Calculated properties

| crystal | space group | case | experiment | theory | remark | result |
|---|---|---|---|---|---|---|
| zinc-blende InSb | F-43m | (100) surface, ending in half a plane of In over Sb, from the bulk band edges | InSb (zincblende, F-43m): surface electron affinity 4.59 eV (298 K) | HSE06 | - | surface electron affinity 4.23 eV |
| LiGaTe2 | Pna21 | - | LiGaTe2 (I-42d): band gap 2.41 eV | r2SCAN+rVV10 | - | computed band gap 1.96 eV |
| SrMgAuSn2 | I-4m2 | - | - | r2SCAN | - | computed band gap with spin-orbit coupling 0.00 eV |
| orthorhombic CuCoTi | Cmcm | - | - | r2SCAN | - | bulk modulus 159 GPa |
| tetragonal MoLa2O6 | I41/acd | F on the O site, Wyckoff position 16e (0.24, 0, 0.25), at the chemical potential limit most favorable to the defect | - | r2SCAN with HSE06 band edges | further charges may be stable | formation energy with Fermi level at valence band top (charge +1) -2.94 eV |
| orthorhombic TcRePb2O6 | Imma | - | - | HSE06 | - | computed band gap 0.00 eV |
| TlVO2(TeO3) | Pna21 | - | - | HSE06 | - | computed least direct gap 3.57 eV; computed band gap with spin-orbit coupling 3.51 eV; computed least direct gap with spin-orbit coupling 3.54 eV |
| monoclinic Lu2SiO5 | P21/c | (100) surface | - | r2SCAN | - | surface ionization energy 6.11 eV |
| triclinic C16H24Mn2N2O10 | P-1 | - | - | r2SCAN+rVV10 | - | hole mass (at 10° from [110]) 3.1 m_e; hole mass (at 2° from [1−10]) 8.7 m_e |
| rhombohedral PuZn2TlCl8 | R-3 | - | - | r2SCAN+U | - | site moments (Pu) 4.73 μB |
| TlCuZrSe3 | Cmcm | at 300 K | - | r2SCAN | - | median speed (heat carriers along the worst direction) 1.5 km/s; median lifetime (heat carriers along the worst direction) 18 ps |
| triclinic V3KCs2F12 | P-1 | - | - | r2SCAN+U | - | energy above hull 0.0 meV/atom; density 3.76 g/cm³ |